DFT results

At the r2SCAN level, Ti2MnIr2CuAl2 [P-4m2] shows a cell volume per atom of 13.6 Å3/atom.

According to PBEsol, Ni2Co3Ge [P-3m1] has a cell volume per atom of 10.8 Å3/atom.

At the PBEsol level, Ge10SnSi3C2 [Cm] shows a cell volume per atom of 19.7 Å3/atom.

According to HSE06, BiAsO4 (bismuth(III) arsenate) [P2_1/c] has a cell volume per atom of 13.7 Å3/atom. Experimentally, it has a volume of 13.35 Å³/atom (diffraction).

According to r2SCAN+U, Ra2UF8 [C2/m] has a cell volume per atom of 16.6 Å3/atom.

At the r2SCAN level, TaMo2SnN [P4/nmm] shows a cell volume per atom of 15.6 Å3/atom.

At the PBEsol level, GaAl2N3 [P4/nmm] (under biaxial strain of +2.4% in the (110) plane) shows a cell volume per atom of 8.9 Å3/atom.

At the r2SCAN level, V5Ta [P-62m] shows a cell volume per atom of 14.5 Å3/atom.